Formula & Symmetry & System & measured & Theory & Remark & Theoretical E$_{g}$ [eV] \\
\hline
calcite lutetium orthoborate & R$\bar{3}$c, rhombohedral & - & - & HSE06 & - & 6.91 \\
monoclinic lanthanum orthotantalate & - & - & - & HSE06 & - & 5.06 \\
K$_{2}$NaH$_{2}$Cl & P4/mmm, tetragonal & - & - & HSE06 & - & 3.42 \\
calcium ferrite-type strontium indium oxide & - & - & band gap 3.6 eV (tunnel structure) & HSE06 & - & 3.51 \\
VRuGa(110) surface & I4mm, tetragonal & 10.6 Å film & - & vdW-DF2 & - & 0.00 \\
BiSb$_{3}$STe$_{5}$ & Pm, monoclinic & - & - & HISS & - & 0.65 \\
Cd2ZnSe3 & Imm2 & - & Cd2ZnSe3 (alloy, P63mc): band gap 1.99 eV (295 K, photoluminescence) & GW (G0W0@r2SCAN) & - & 1.91 \\
BaY$_{2}$NiO$_{5}$(100) surface & Immm, orthorhombic & 7.5 Å film & bulk BaY2NiO5 (Immm): band gap 2.3 eV (photoemission and inverse photoemission) & HISS & not the ground state & 3.95 \\
zinc metagermanate ilmenite(10$\bar{1}$1) surface & - & 12.4 Å film & - & r2SCAN+D3(BJ) & - & 2.45 \\
RbKAuAs & P2$_{1}$/m, monoclinic & on the lattice of RbKAgAs & - & HSE06 & - & 1.54 \\
Na$_{2}$BaSiSe$_{4}$(100) surface & I$\bar{4}$2m, tetragonal & 7.4 Å film & - & HSE12s & - & 3.17 \\
CaAg5SbO6 & P-31c & - & - & HSE06 & - & 1.40 \\